Simulation summary

With r²SCAN, we obtain for Eu5V3O7S6 (Pmmn) a net magnetic moment of 1.6 μB/atom.
With r²SCAN, we obtain for the Mg-Co-Ni-In compound MgCoNiIn (F-43m) a net magnetic moment of 0.0 μB/atom.
Calculations on AuNb4Te8 (R-3m) with r²SCAN+rVV10 yield a net magnetic moment of 0.1 μB/atom.
Calculations on Ti2IBr3 (Pmn21) with r²SCAN+U+rVV10 yield a net magnetic moment of 0.0 μB/atom.
Calculations on the Mg-La-Ti compound Mg6LaTi (P4/mmm) with PBEsol (remark: not the ground state) yield a net magnetic moment of 0.1 μB/atom.
When ScFe2 (P63/mmc) is measured, the net moment is 0.773 μB/atom (at 4 K, from magnetisation isotherms, on a powder). With r²SCAN, we obtain for C14 ScFe2 (P63/mmc) a net magnetic moment of 1.1 μB/atom.
With r²SCAN, we obtain for Cu2MnCr3Se8 (copper manganese chromium selenide) (R-3m) a net magnetic moment of 0.8 μB/atom.
With r²SCAN+rVV10, we obtain for a 2D form of TaMn2S6 (tantalum manganese sulfide) (C2/m) (2-layer stack) (remark: doubtful: the k-mesh, or the interpolation on it, may be too coarse) a net magnetic moment of 0.6 μB/atom.
Calculations on the Sc-Zn compound Sc2Zn (Pnma) with r²SCAN yield a net magnetic moment of 0.0 μB/atom.
With r²SCAN+U, we obtain for Ba3Mn2O8 (barium manganese oxide) (R-3m) a net magnetic moment of 0.0 μB/atom.
Calculations on Sc2HfN3 (scandium hafnium nitride) (Immm) with r²SCAN yield a net magnetic moment of 0.0 μB/atom.
With r²SCAN+U, we obtain for Sr2TaVO6 (strontium tantalum vanadium oxide) (P21/c) a net magnetic moment of 0.0 μB/atom.
Calculations on YFe2Si2B (P4/mmm) with r²SCAN yield a net magnetic moment of 0.6 μB/atom.
With r²SCAN+U, we obtain for GaUBr5 (C2/c) a net magnetic moment of 0.3 μB/atom.
Calculations on the V-Al-Ga compound V6AlGa (Pm-3) (same cell size and shape as V6AlSn) with PBEsol yield a net magnetic moment of 0.2 μB/atom.
With r²SCAN, we obtain for Fe3Rh2Pt3 (Immm) a net magnetic moment of 1.5 μB/atom.
With r²SCAN+rVV10, we obtain for Cu2SbBr6 (C2/m) a net magnetic moment of 0.1 μB/atom.
Calculations on Nb12CdSb3 (niobium cadmium antimonide) (Fm-3) with revTPSS yield a net magnetic moment of 0.0 μB/atom.
With r²SCAN+rVV10, we obtain for RuSi (P63/mmc) a net magnetic moment of 0.0 μB/atom.
With HSE06, we obtain for the (0 1 0) surface plane of Fe-Co-Ga compound FeCo6Ga3 (P21/m) (4.0 Å thick film) a net magnetic moment of 1.5 μB/atom.
Calculations on Ca2AlSnSi2O9F (P1) with r²SCAN yield a net magnetic moment of 0.0 μB/atom.
Calculations on Mn2AlB2 MAB phase (+1.2% (001) biaxial strain) with PBEsol yield a net magnetic moment of 0.2 μB/atom.
Calculations on Ga3Te2 (gallium telluride) (P-3m1) with r²SCAN+rVV10 yield a net magnetic moment of 0.0 μB/atom.
With r²SCAN, we obtain for K4Ni3Si12P8 (Pm-3n) a net magnetic moment of 0.0 μB/atom.
Calculations on FeBi2PbO6 (R3) (R3 order with 100% unlike pairs) with r²SCAN yield a net magnetic moment of 0.4 μB/atom.
With r²SCAN+U, we obtain for Fe2W2O9 (iron tungsten oxide) (R-3c) a net magnetic moment of 0.0 μB/atom.
With PBEsol, we obtain for Ti3AlB4 (titanium aluminum boride) (P-6m2) a net magnetic moment of 0.0 μB/atom.
With r²SCAN, we obtain for YTiAs (yttrium titanium arsenide) (I4/mmm) a net magnetic moment of 0.0 μB/atom.
Calculations on HfSe3 (P21/m) with r²SCAN yield a net magnetic moment of 0.0 μB/atom.
With LDA, we obtain for RbFeSe2 (rubidium iron selenide) (C2/c) (+0.8% (010) biaxial strain) a net magnetic moment of 0.0 μB/atom.
Calculations on Li2ScPuTe4 (P2/m) with r²SCAN+rVV10 yield a net magnetic moment of 0.0 μB/atom.
With r²SCAN+rVV10, we obtain for BPTeSe3 (R3m) a net magnetic moment of 0.0 μB/atom.